Calculated properties

crystal; space group; case; experiment; theory; calculated direct gap Eg,dir [eV]
Ba1 Ca1 O6 Zr2; P4/mmm, No. 123; initial symmetry P4/mmm, configuration 2; -; HSE06@PBE; 5.481
Al1 Ga2 N3; P63mc, No. 186; -; Al1 Ga2 N3 (alloy, P63mc): band gap = 4.09 eV (film, photoluminescence peak); HSE06 hybrid DFT; 3.590